Computed values

Crystal  Space group  System  Functional  Result  experiment
BaSi2  P4332  -  PET-OMAD-S (machine-learned potential)  lowest optical phonon at the zone centre (negative if imaginary) 57.79 cm⁻¹; mean linear thermal expansion coefficient at 300 K 12.09 10⁻⁶/K; mean Grüneisen parameter at 300 K 1.204; heat capacity at constant pressure at 300 K 69.63 J/(mol K); entropy at 298.15 K 96.90 J/(mol K)  BaSi2 (Pnma): linear thermal expansion coefficient = 8.2 10⁻⁶/K (293 to 923 K)
orthorhombic GeSi₃  #63  -  r²SCAN  lowest optical phonon at the zone centre (negative if imaginary) 79.70 cm⁻¹; mean linear thermal expansion coefficient at 300 K 3.492 10⁻⁶/K; mean Grüneisen parameter at 300 K 0.579; heat capacity at constant pressure at 300 K 82.40 J/(mol K); entropy at 298.15 K 86.32 J/(mol K)  -
orthorhombic BeCdSeTe  #24  -  r²SCAN  lowest optical phonon at the zone centre (negative if imaginary) 52.72 cm⁻¹; mean linear thermal expansion coefficient at 300 K 7.652 10⁻⁶/K; mean Grüneisen parameter at 300 K 0.854; heat capacity at constant pressure at 300 K 90.64 J/(mol K); entropy at 298.15 K 139.20 J/(mol K)  -
trigonal Mg₂CdO₃  #164  -  PET-OMAD-S (machine-learned potential)  lowest optical phonon at the zone centre (negative if imaginary) 125.7 cm⁻¹; mean linear thermal expansion coefficient at 300 K 11.01 10⁻⁶/K; thermal expansion coefficient across the c axis at 300 K 7.311 10⁻⁶/K; thermal expansion coefficient along the c axis at 300 K 18.40 10⁻⁶/K; mean Grüneisen parameter at 300 K 1.554; heat capacity at constant pressure at 300 K 122.94 J/(mol K)  -
baddeleyite-type HfO₂  -  -  PET-OMAD-S (machine-learned potential)  lowest optical phonon at the zone centre (negative if imaginary) 120.8 cm⁻¹; mean linear thermal expansion coefficient at 300 K 3.817 10⁻⁶/K; mean Grüneisen parameter at 300 K 0.721; heat capacity at constant pressure at 300 K 57.21 J/(mol K); entropy at 298.15 K 56.31 J/(mol K)  linear thermal expansion coefficient = 6.3 10⁻⁶/K (monoclinic, ceramic, mean value up to 1200 °C), heat capacity = 60.3 J/(mol K) (298.15 K, evaluated compilation), standard entropy = 14.18 cal/(mol K) (monoclinic, 298 K)
orthorhombic SiC  #58  -  r²SCAN  lowest optical phonon at the zone centre (negative if imaginary) 205.9 cm⁻¹; mean linear thermal expansion coefficient at 300 K 2.335 10⁻⁶/K; mean Grüneisen parameter at 300 K 0.680; heat capacity at constant pressure at 300 K 28.30 J/(mol K); entropy at 298.15 K 18.112 J/(mol K)  SiC (phase not stated): linear thermal expansion coefficient = 4.3 10⁻⁶/K (engineering ceramic), Grüneisen parameter = 0.76 (high-temperature value, thermal expansion), heat capacity = 27 J/(mol K) (typical value), standard entropy = 16.61 J/(mol K) (298.15 K)
LaRhAl4Si2  P4/mmm  -  GGA-PBEsol  lowest optical phonon at the zone centre (negative if imaginary) 95.33 cm⁻¹; mean linear thermal expansion coefficient at 300 K 10.00 10⁻⁶/K; mean Grüneisen parameter at 300 K 1.542; heat capacity at constant pressure at 300 K 181.44 J/(mol K); entropy at 298.15 K 210.16 J/(mol K)  -
cubic MgYPdCu  #216  -  GGA-PBEsol  lowest optical phonon at the zone centre (negative if imaginary) 78.66 cm⁻¹; mean linear thermal expansion coefficient at 300 K 16.58 10⁻⁶/K; mean Grüneisen parameter at 300 K 1.945; heat capacity at constant pressure at 300 K 100.16 J/(mol K); entropy at 298.15 K 161.84 J/(mol K)  -
rhombohedral Pb₂SbI  #166  -  PET-OMAD-S (machine-learned potential)  lowest optical phonon at the zone centre (negative if imaginary) 42.39 cm⁻¹; mean linear thermal expansion coefficient at 300 K 20.82 10⁻⁶/K; mean Grüneisen parameter at 300 K 1.756; heat capacity at constant pressure at 300 K 102.12 J/(mol K); entropy at 298.15 K 233.04 J/(mol K)  -
Mg2CoAg  P4/mmm  -  GGA-PBEsol  lowest optical phonon at the zone centre (negative if imaginary) 117.9 cm⁻¹; mean linear thermal expansion coefficient at 300 K 17.78 10⁻⁶/K; mean Grüneisen parameter at 300 K 1.789; heat capacity at constant pressure at 300 K 96.52 J/(mol K); entropy at 298.15 K 128.44 J/(mol K)  -
orthorhombic Zr₂PtIrSi₂  #31  -  r²SCAN  lowest optical phonon at the zone centre (negative if imaginary) 86.91 cm⁻¹; mean linear thermal expansion coefficient at 300 K 7.641 10⁻⁶/K; mean Grüneisen parameter at 300 K 2.022; heat capacity at constant pressure at 300 K 139.08 J/(mol K); entropy at 298.15 K 176.82 J/(mol K)  -
RuAl2  Fddd  at 8 GPa  GGA-PBEsol  lowest optical phonon at the zone centre (negative if imaginary) 144.6 cm⁻¹; mean linear thermal expansion coefficient at 300 K 6.553 10⁻⁶/K; mean Grüneisen parameter at 300 K 1.585; heat capacity at constant pressure at 300 K 63.60 J/(mol K); entropy at 298.15 K 61.14 J/(mol K)  RuAl2 (orthorhombic TiSi2 type, Fddd) at ambient pressure: heat capacity = 62.01 J/(mol K) (ceramic, 300 K, laser flash)
cubic Mg₂FeH₆  #225  at 10 GPa  GGA-PBEsol  lowest optical phonon at the zone centre (negative if imaginary) 269.9 cm⁻¹; mean linear thermal expansion coefficient at 300 K 10.43 10⁻⁶/K; mean Grüneisen parameter at 300 K 1.400; heat capacity at constant pressure at 300 K 95.94 J/(mol K); entropy at 298.15 K 74.484 J/(mol K)  Mg2FeH6 (Fm-3m) at ambient pressure: linear thermal expansion coefficient = 19.5 10⁻⁶/K (powder, 295 K, high-temperature X-ray diffraction)
monoclinic HfSnO₄  #11  -  GGA-PBEsol  lowest optical phonon at the zone centre (negative if imaginary) 78.11 cm⁻¹; mean linear thermal expansion coefficient at 300 K 7.881 10⁻⁶/K; mean Grüneisen parameter at 300 K 1.369; heat capacity at constant pressure at 300 K 114.60 J/(mol K); entropy at 298.15 K 115.32 J/(mol K)  -
rhombohedral Pb₂BiI  #166  -  r²SCAN  lowest optical phonon at the zone centre (negative if imaginary) 36.08 cm⁻¹; mean linear thermal expansion coefficient at 300 K 23.60 10⁻⁶/K; mean Grüneisen parameter at 300 K 2.021; heat capacity at constant pressure at 300 K 103.28 J/(mol K); entropy at 298.15 K 238.72 J/(mol K)  -
Sc2RuNi  P4/mmm  -  PET-OMAD-S (machine-learned potential)  lowest optical phonon at the zone centre (negative if imaginary) 140.5 cm⁻¹; mean linear thermal expansion coefficient at 300 K 10.15 10⁻⁶/K; thermal expansion coefficient across the c axis at 300 K 6.862 10⁻⁶/K; thermal expansion coefficient along the c axis at 300 K 16.73 10⁻⁶/K; mean Grüneisen parameter at 300 K 1.500; heat capacity at constant pressure at 300 K 94.56 J/(mol K)  -
HgCd2S3  I-4m2  -  r²SCAN  lowest optical phonon at the zone centre (negative if imaginary) 29.50 cm⁻¹; mean linear thermal expansion coefficient at 300 K 3.410 10⁻⁶/K; mean Grüneisen parameter at 300 K 0.409; heat capacity at constant pressure at 300 K 139.86 J/(mol K); entropy at 298.15 K 234.48 J/(mol K)  -
monoclinic PdSeO₄  #15  -  GGA-PBEsol  lowest optical phonon at the zone centre (negative if imaginary) 94.94 cm⁻¹; mean linear thermal expansion coefficient at 300 K 1.960 10⁻⁶/K; mean Grüneisen parameter at 300 K 0.053; heat capacity at constant pressure at 300 K 111.72 J/(mol K); entropy at 298.15 K 128.10 J/(mol K)  -
rhombohedral CaZrN₂  #166  -  r²SCAN  lowest optical phonon at the zone centre (negative if imaginary) 132.6 cm⁻¹; mean linear thermal expansion coefficient at 300 K 8.776 10⁻⁶/K; thermal expansion coefficient across the c axis at 300 K 8.823 10⁻⁶/K; thermal expansion coefficient along the c axis at 300 K 8.682 10⁻⁶/K; mean Grüneisen parameter at 300 K 1.871; heat capacity at constant pressure at 300 K 80.16 J/(mol K)  -
tetragonal ZrNi₂Si₂  #139  -  GGA-PBEsol  lowest optical phonon at the zone centre (negative if imaginary) 171.6 cm⁻¹; mean linear thermal expansion coefficient at 300 K 8.511 10⁻⁶/K; mean Grüneisen parameter at 300 K 1.728; heat capacity at constant pressure at 300 K 111.60 J/(mol K); entropy at 298.15 K 124.25 J/(mol K)  -
MgScPtAu  F-43m  -  GGA-PBEsol  lowest optical phonon at the zone centre (negative if imaginary) 69.77 cm⁻¹; mean linear thermal expansion coefficient at 300 K 13.79 10⁻⁶/K; mean Grüneisen parameter at 300 K 2.229; heat capacity at constant pressure at 300 K 98.40 J/(mol K); entropy at 298.15 K 158.76 J/(mol K)  -
orthorhombic Ti₂TaAl₅  #47  -  PET-OMAD-S (machine-learned potential)  lowest optical phonon at the zone centre (negative if imaginary) 141.3 cm⁻¹; mean linear thermal expansion coefficient at 300 K 9.495 10⁻⁶/K; mean Grüneisen parameter at 300 K 1.429; heat capacity at constant pressure at 300 K 179.44 J/(mol K); entropy at 298.15 K 194.80 J/(mol K)  -
cubic RhPtSi  #216  -  GGA-PBEsol  lowest optical phonon at the zone centre (negative if imaginary) 213.0 cm⁻¹; mean linear thermal expansion coefficient at 300 K 6.875 10⁻⁶/K; mean Grüneisen parameter at 300 K 1.905; heat capacity at constant pressure at 300 K 68.40 J/(mol K); entropy at 298.15 K 84.54 J/(mol K)  -
gamma-MgH₂  #60  initial space group Pca2_1  r²SCAN  lowest optical phonon at the zone centre (negative if imaginary) 191.2 cm⁻¹; heat capacity at constant pressure at 300 K 33.90 J/(mol K); entropy at 298.15 K 29.307 J/(mol K)  MgH2 (P42/mnm): heat capacity = 35.4 J/(mol K) (298.15 K, evaluated compilation), standard entropy = 31.1 J/(mol K) (single crystal, 298 K)